Computed values

Compound, Symmetry, Theory, Remark, Energy of formation [eV per atom], experimental value
Mo₃PdSe₈, No. 148, HSE06 hybrid DFT, -, -0.33, -
ZrPd, P4/nmm, MS-PBEl, -, -0.63, ZrPd (Cm): formation enthalpy -122.6 kJ/mol (high-temperature mixing calorimetry at 1400 K)
MgSiP2, Cm, DFT-LDA, -, -0.37, -
LiAuCl2, R-3m, HSE06 hybrid DFT, -, -1.10, -
NbTeSe₄, No. 15, r2SCAN+rVV10, -, -0.47, -
KIn9As8Te2, I-4m2, r2SCAN+rVV10, -, -0.45, -
ordered Rb₀.₅Li₁.₅Te, No. 12, r2SCAN+rVV10, -, -1.18, -
Pt₂Zn₅Au, No. 139, r2SCAN+rVV10+SOC, doubtful: it includes the strain energy of another functional's geometry, -0.35, -
BaSr2BiN, P4/mmm, r2SCAN+rVV10, -, -1.06, -
RuRhPt₂, No. 99, r2SCAN meta-GGA, -, -0.04, -
C24H40N2O12, P-1, r2SCAN+rVV10, -, -0.42, -
Ca3PtPd8, R-3m, DFT (PBEsol), -, -0.57, -
Sr2EuMgSi2O8, P-1, r2SCAN meta-GGA, -, -3.24, -
Be₂SnPbAs₄, No. 82, optPBE-vdW, -, -0.12, -
BaEu₂Mn₂O₇, No. 63, r2SCAN+U, -, -2.78, -
Ge₂CdS₂Te, No. 156, DFT (PBEsol), -, -0.26, -
ZnO (zinc oxide), No. 156, r2SCAN meta-GGA, -, -1.63, "ZnO (wurtzite, P63mc): formation enthalpy -350.5 kJ/mol, or -1.816 eV/atom (298.15 K)"
Ga₃NBi₂, No. 123, DFT (PBEsol), -, 0.46, -
CdPb₂HgS₃Se, No. 6, MACE-MPA-0 (machine-learned potential), -, -0.41, -
IrPTe, No. 198, PET-OMAD-S (machine-learned potential), -, -0.52, -
SiHTe, No. 12, r2SCAN+rVV10, -, 0.00, -
CoGeS₄, No. 1, r2SCAN+rVV10, -, -0.32, -
zinc-blende GeSi, F-43m, HSE06+D3, -, 0.02, -
C₁₀H₁₁N₃O₄, No. 2, r2SCAN+rVV10, -, -0.34, -